When DyZrSb (#139) is calculated with r²SCAN+rVV10, the total magnetic moment μ_tot excluding 4f electrons is 0.00 μB per formula unit. We ran hybrid DFT (HSE06) on HgZn(SCN)₄ (#82) and found that its calculated smallest direct gap is 3.94 eV, its calculated E_gap with SO coupling is 3.64 eV and its calculated minimum direct band gap with spin-orbit coupling is 3.94 eV. We ran r²SCAN with spin–orbit coupling on NaCa₂ScBr₈ (#10) and found that its valence-band spin-splitting energy is 0.00 meV, its spin-splitting coefficient αVB is 0.00 eV Å, its conduction-band spin splitting is 0.00 meV and its conduction-band spin-splitting coefficient α is 0.00 eV Å. When CsAgPS3 (C2/m) is calculated with r²SCAN+rVV10 shifted to the HSE06 gap, the direct absorption onset at α = 1 μm⁻¹ is 3.11 eV, the calculated optical absorption onset relative to Eg is 0.18 eV, the direct absorption onset at α = 10 μm⁻¹ is 4.11 eV, the absorption coefficient at 589 nm from direct transitions is 0.00 per μm and the theoretical maximum power conversion efficiency of a 0.5 μm thick solar cell from direct absorption is 3.2 %. When K₃CaHP₂O₈ (#12) is calculated with DFT (r2SCAN), the shear modulus G is 35.0 GPa, the Young's modulus E is 87.2 GPa, the Poisson's ratio is 0.25, the density is 2.77 g/cc, the bulk modulus of elasticity is 56.8 GPa and the elastic anisotropy index Aᵁ is 0.93. We ran DFT (r2SCAN) on Mg₄In₄Ga (#139) and found that its ε′(633 nm) is -39 and its imaginary part of the dielectric constant at a wavelength of 633 nm is 17. When P-43m Cu3VSe4(100) on P42/nmc HfO2(001) is calculated with r²SCAN+rVV10, the shortest interatomic distance across the interface is 1.89 Å. We ran r²SCAN and r²SCAN+rVV10 on Sr2SnS4 (Ama2) and found that its high-frequency dielectric constant ε∞ is 4.82, its ε_ion is 5.88, its optical refractive index is 2.19, its birefringence magnitude is 0.077, its R (below Eg) is 0.140 and its optical polarizability is 25.0 Å³ per formula unit. We ran HSE12s on the (10-10) surface of Ca3Pd2In3Ge (P-62m) (13.1 Å film) and found that its density of electronic states g(E) within roughly 0.2 eV on either side of the Fermi level is 0.334 states/eV per atom. We ran DFT (r2SCAN) on SrMgRh (#62) and found that its C_abs/V of a small sphere in water (400–700 nm) is 21 μm²/μm³ and its C_abs/V of a small sphere in water (700–1350 nm) is 6.1 μm²/μm³. In the lab, NaGdO2 (I41/amd) shows a Néel temperature of 2.4 K. In the lab, NaGdO2 (phase not stated) shows a Curie-Weiss temperature of -15 K. When NaGdO₂ (#141) is calculated with DFT (r2SCAN), the antiferromagnetic transition temperature is 8.9 K, the TMF is 17 K, the Weiss temperature θW is -26 K, the width of the magnon spectrum is 1.6 meV, the maximum spin wave speed c_max is 0.63 km s⁻¹ and the minimum magnon velocity v_min is 0.22 km s⁻¹. When Cr on Mg's site in Mg4TiN4 (P-1) (site 2i at 0.25 0.74 0.5, in the growth that favours it most) is calculated with r²SCAN with HSE06 band edges, the defect formation energy of the +4 charge state for EF at the valence band edge is -2.50 eV, the defect formation energy of the +3 charge state for EF at the valence band edge is -2.56 eV, the defect formation energy of the +2 charge state for EF at the valence band edge is -2.35 eV, the defect formation energy of the +1 charge state for EF at the valence band edge is -0.97 eV, the defect formation energy of the 0 charge state for EF at the valence band edge is 1.35 eV and the defect formation energy of the -1 charge state for EF at the valence band edge is 4.34 eV. When Ba6PtAu5 (Cmmm) is calculated with DFT (r2SCAN), the perceptual lightness L* is 62, the a* is -2, the CIE 1976 b* coordinate is -3 and the C* is 4. Experimentally, ZnInGaO4 (phase not stated) has an electronic permittivity of 3.6. When ZnInGaO4 (R3m) is calculated with r²SCANh, the high-frequency dielectric constant ε∞ is 3.84, the min ω_opt(Γ) is 92 cm⁻¹ and the highest zone-centre vibrational frequency including the LO shift is 679 cm⁻¹. When Rb2CuZnF6 (Pmmm) is calculated with r²SCAN+U, the size of the Cu NMR quadrupolar coupling CQ is 181 MHz, the maximum copper nuclear quadrupole resonance (NQR) frequency is 91.2 MHz, the principal EFG component Vzz at the Zn site is -2.03 ×10²¹ V/m², the asymmetry parameter η of the Zn EFG tensor is 0.03, the size of the Zn NMR quadrupolar coupling CQ is 5.98 MHz and the maximum zinc nuclear quadrupole resonance (NQR) frequency is 1.79 MHz. We ran DFT (r2SCAN) on TaIrGa (#189) and found that its Ta 5d partial density of states at the Fermi level per eV per Ta atom is 0.48, its Ir 5d partial density of states at the Fermi level per eV per Ir atom is 0.31, its Ga 4s partial density of states at the Fermi level per eV per Ga atom is 0.007 and its Ga 4p partial density of states at the Fermi level per eV per Ga atom is 0.18. When Sr₄Mg₃ (#139) is calculated with DFT (r2SCAN), the volume is 40 Å3/atom. We ran hybrid DFT (HSE06) on a nitrogen-on-oxygen substitution next to the hydrogen interstitial in β-Ga₂O₃ (#12) (remark: N_O–H_i(+5) may not be converged) and found that its E_bind (positive = bound) for Fermi level at the host's own trapped hole's level is -1.10 eV. When K4Pu3SbS8 (R-3m) is calculated with r²SCAN+rVV10, the conduction-band effective mass is 11.00 mₑ. We ran r²SCAN+rVV10 on K3HBr2 (P-3m1) and found that its E_hull is 24 meV atom⁻¹, its cohesive energy per atom is 2.74 eV/atom and its density is 2.48 g/cc. When Lu₂Pd₂O₇ (#227) is calculated with DFT (r2SCAN), the E_hull is 0.0 meV atom⁻¹, the cohesive energy per atom is 5.47 eV/atom and the density is 8.87 g/cc. When Pb (Fm-3m) is measured, the density is 11340 kg/m³ (sheet) and the cohesive energy is 195 kJ/mol (atomisation enthalpy). When Pb (#225) is calculated with r²SCAN+rVV10, the density is 11.30 g/cc, the energy relative to the most stable decomposition products is -1 meV atom⁻¹, the cohesive energy per atom is 3.10 eV/atom and the D(EF) is 0.48 per eV per atom. We ran BEEF-vdW on Ti2TaAl9 (Fmmm) and found that its enthalpy of formation is -0.4 eV/atom. We ran r²SCAN+U on Sr₆YFe(BO₃)₆ (#148) and found that its local magnetic moment on Fe is 4.05 μ_B.